FePd3 (AuCu3 type, Pm-3m, 4 atoms per cell, partially ordered, 9% Pd on Fe sites, X-ray powder diffraction) by measurement -> volume of the unit cell 57.21 Å³
FeNi2S4 (Fd-3m, 56 atoms per cell, powder, X-ray diffractometer) by measurement -> volume of the unit cell 847.9 Å³